Osmium has a first electron affinity of 104 kJ/mol. For tin, the first electron affinity is 107 kJ/mol. The first electron affinity of tantalum is 32 kJ/mol. The element cobalt has a first electron affinity of 64 kJ/mol. The element bromine has a first electron affinity of 325 kJ/mol. Radon has no positive first electron affinity: its atomic anion is unbound. Hydrogen's first electron affinity is 73 kJ/mol. The measured first electron affinity of uranium is 30 kJ/mol. In the gas phase, astatine has a first electron affinity of 233 kJ/mol as a free atom. Mercury has no positive first electron affinity: its atomic anion is unbound.